Simulation summary

r2SCAN+rVV10 run on AgIn2PS2 (I-4m2) finished: density = 4.85 g/cm³, energy above competing phases = 44 meV/atom, cohesive energy = 3.50 eV/atom
spin-polarised G0W0 from r2SCAN run on FeCrF6 (R-3), start: r²SCAN finished: margin from the conduction edge up to the lowest empty d level by G0W0 from r2SCAN = 0.00 eV
PBEsol run on zinc blende aluminum phosphide finished: Poisson's ratio (Hill average) = 0.276, longitudinal speed of sound in a polycrystal = 7.930 km/s, transverse speed of sound in a polycrystal = 4.410 km/s, elastic Debye temperature = 534.5 K; vs observed: Debye temperature = 687 K (300 K)
r2SCAN run on magnesium germanium nitride (P3m1), biaxially strained by -3% in the (0001) plane finished: energy relative to the unstrained cell = 25.71 meV/atom, mean in-plane stress, positive in tension = -11.86 GPa
r2SCAN run on K2EuIO6 (Fm-3m) finished: density = 5.21 g/cm³, energy above competing phases = -65 meV/atom, cohesive energy = 3.91 eV/atom
HSE06 run on palladium(II) chloride (C2/m) finished: calculated least direct gap = 2.68 eV
HSE06 run on TlMgBr3 (Pnma) finished: calculated band gap = 4.07 eV
r2SCAN, of the electrons alone, at long wavelengths run on lead magnesium niobate (C2/m) finished: refractive index = 2.500, birefringence = 0.108; vs observed: Pb3MgNb2O9 (perovskite, Pm-3m): refractive index = 2.56 (single crystal)
VASP (PBEsol with hybrid band edges) run on sodium-doped SnS with a dopant concentration of 10^18.56 cm⁻³, grown at 700 °C and anion share 1 finished: log10 of the holes per cm³ = 19.88, acceptor level = 0.00140 eV, supersaturation = -0.587 eV
r2SCAN run on TiCrAs (I4/mmm) finished: density = 6.43 g/cm³, cohesive energy = 4.31 eV/atom, states at Fermi level = 0.773 per eV per atom
r2SCAN run on CdSbBO5 (C2/c) finished: formation energy = -1.79 eV/atom
r2SCAN+U run on strontium ferrate(VI) (Pnma) finished: volume = 13.7 Å³/atom
PBE run on magnesium metagermanate (R-3c) finished: formation energy = -1.87 eV/atom; vs observed: MgGeO3 (phase not stated): formation enthalpy = -1208.3 kJ/mol (298 K)
r2SCAN+rVV10 run on lithium trisilicate (Cmc2_1) finished: net magnetic moment = 0.00 μB/atom
r2SCAN run on EuAl2H8 (C2/m) (remark: the magnetic order is undecided) finished: net magnetic moment = 0.64 μB/atom
PBE run on BeCdZnTe3 (P3m1) finished: bulk modulus = 43 GPa
r2SCAN run on CaScSiB7 (Pmc2_1) finished: shear modulus = 90.6 GPa, Young's modulus = 226 GPa
r2SCAN+rVV10 run on KNaTeS2 (Cmc2_1) finished: density = 3.24 g/cm³, cohesive energy = 3.02 eV/atom
PBE run on RbAgThTe3 (Cmcm) finished: density = 6.05 g/cm³, energy above competing phases = -56 meV/atom, cohesive energy = 3.83 eV/atom
HSEsol run on AgBSe2 (I-42d) finished: calculated band gap = 2.46 eV
r2SCAN run on D022 VNi3 finished: net magnetic moment = 0.00 μB/atom
HSE06 run on cobalt chloride (Pnnm) finished: calculated least direct gap = 3.94 eV; vs observed: CoCl2 (R-3m): optical gap = 3.35 eV (single crystal, charge-transfer absorption edge)
r2SCAN+U run on CaMnF5 (C2/c) finished: volume = 14.5 Å³/atom; vs observed: CaMnF5 (P2/c): volume = 14.28 Å³/atom (293 K, diffraction)
r2SCAN linear response, mean field run on inverse spinel nickel ferrite (Imma), transition: Curie finished: mean-field Curie temperature by linear response = 1096 K